First-principles data

Calculations on CuCd2(PO4)2 (P-1, triclinic) with r2SCAN and HSE06 yield an ε(0) of 7.1. Calculations on the (001) surface of AuIn5Te8 (C2) (ending in InTe2 over Te, from the bulk band edges) with DFT-HSE06 yield a valence band maximum below the vacuum level of 4.97 eV. With optB86b-vdW, we obtain for Ta4NiIr7 (C2/m) (+1% biaxial strain in the (001) plane) a DOS within ~0.4 eV of EF of 0.599 states/eV per atom. With DFT-r2SCAN, we obtain for the (100) surface of BaSrCuO3 (C2/m) (ending in BaSrO2 over Cu2O2) a surface formation energy of 0.56 J m⁻². With DFT-r2SCAN, we obtain for CaP (P-62m, hexagonal) a one-dimensional rms displacement of Ca atoms at 298 K of 0.091 Å and a one-dimensional rms displacement of P atoms at 298 K of 0.089 Å. With DFT-PBEsol, we obtain for W2Ru3Pt3 (P-6m2, hexagonal) a frequency of the lowest Γ-point optical mode (negative values denote imaginary frequencies) of 94.20 cm^-1, a basal-plane resistivity due to electron-phonon scattering at 300 K of 24.03 uOhm cm, a phonon resistivity ρph parallel to c at T = 300 K of 19.88 uOhm cm, a dimensionless electron–phonon coupling λel-ph of 0.324 and an electronic mean free path at T = 300 K of 6.915 nm. Calculations on Ta3Zn3N (Fd-3m, cubic) with DFT-r2SCAN yield an E_f of -0.55 eV atom⁻¹. With BEEF-vdW, we obtain for Cl substituting for S in Y4PSe2S (P2/m) (1 in 4) a ΔE_sub of 1.69 eV. Calculations on Sr4O(SeO3)Se2 (Pm, monoclinic) with DFT-r2SCAN yield an average Sr Bader charge of 1.57 e, an average O Bader charge of -1.33 e and an average Se Bader charge of -0.33 e. With DFT-PBEsol, we obtain for ordered PbS0.5Se0.25Te0.25 (C2/m, monoclinic) a theoretical lowest direct band-gap energy E_dir of 0.323 eV. With r2SCAN with HSE06 band edges, we obtain for a Mg atom occupying an Al lattice site (MgAl) in ordered Ga0.875Al0.125As (F-43m, cubic) a (0/1−) defect level above the top of the valence band of 0.04 eV and a (0/1−) defect level below the bottom of the conduction band of 1.43 eV. Measurements on unstrained PdCu3 (Pm-3m) find a volume of 12.56 Å³/atom (diffraction). With EAM (force field), we obtain for L12 PdCu3 (Pm-3m) (-1.5% uniaxial strain along [110]) a V/N of 12.6 Å³/atom. Experiment gives LiAl(PO4)(OH) (P-1) a volume of 8.90 Å³/atom (diffraction). With revPBE, we obtain for montebrasite (LiAl(PO4)(OH)) a V/N of 9.5 Å³/atom. Calculations on P vacancy in Mg3Si6P8 (P4332) (site 24e at 0.11 0.14 0.38) with r2SCAN with HSE06 band edges (remark: further charges may be stable) yield a 0–0 transition energy for electron capture starting from charge state +1 of 1.43 eV and a Franck–Condon shift for electron capture at charge +1 of 1.06 eV. With r2SCAN+D3(BJ)-ATM, we obtain for C7H3ClN2O2 (P-1, triclinic) (1.5 GPa) (remark: doubtful) an average electron effective mass of 7.72 mₑ. With DFT-r2SCAN, we obtain for Co5Ga6 (Immm, orthorhombic) an elastic tensor component C44 of 102 GPa, an elastic tensor component C55 of 45.7 GPa and an elastic tensor component C66 of 100 GPa. Calculations on Rb4Sc3PuTe8 (R-3m) with r2SCAN+rVV10 shifted to the HSE06 gap yield a theoretical absorption onset energy minus bandgap of 0.40 eV, a photon energy hν at the 10 per micron onset of direct absorption of 2.38 eV, a direct contribution to the absorption coefficient at 589 nm of 2.5 per μm and an ideal solar cell efficiency for a 0.5 μm thick absorber with direct absorption only of 20.5 %. Calculations on ordered HgSnS0.5Te1.5 (Pmmm, orthorhombic) with MS2 yield a DOS within ~0.2 eV of EF of 0.363 states/eV per atom. Calculations on SnMo2CGe2 (I-4m2, tetragonal) with DFT-HSE06 yield a V/N of 19.1 Å³/atom. With r2SCAN+rVV10, we obtain for a film of hexagonal close-packed Os (10-10) on cubic HfN (100), coincidence cell 2 an interfacial work of separation of 3.95 J m⁻², a smallest cross-interface atomic separation of 2.29 Å and a ΔΦ (Os relative to HfN) of 2.95 eV. With DFT-r2SCAN, we obtain for SrYBS4 (P21/m, monoclinic) an average volume of strontium atoms by Bader partitioning of 18.8 Å3, an average volume of yttrium atoms by Bader partitioning of 14.4 Å3, an average volume of boron atoms by Bader partitioning of 3.7 Å3 and an average volume of sulfur atoms by Bader partitioning of 27.5 Å3. With r2SCAN + SOC, we obtain for Sr2IrTaO6 (C2/m, monoclinic) a S (undoped, highest-σ direction, 900 K) of -912 uV/K, a thermopower S at 900 K (undoped, direction of second-highest electrical conductivity) of -680 uV/K and an intrinsic S at T = 900 K along the principal axis with the smallest σ of -664 uV/K. Calculations on Ca4RuO6 (R-3c, rhombohedral) (uniaxial [0001] strain of -0.8%) with DFT-HSE06 yield a maximum local spin moment of 1.560 Bohr magnetons. Calculations on a Sn atom occupying a Nb lattice site (SnNb) in KNbO3 (Amm2, orthorhombic) (sublattice concentration 1/8) with AM05 yield a theoretical widest band gap in the vicinity of the Fermi level of 2.205 eV and a theoretical E_LUMO − E_HOMO of 0.000 eV.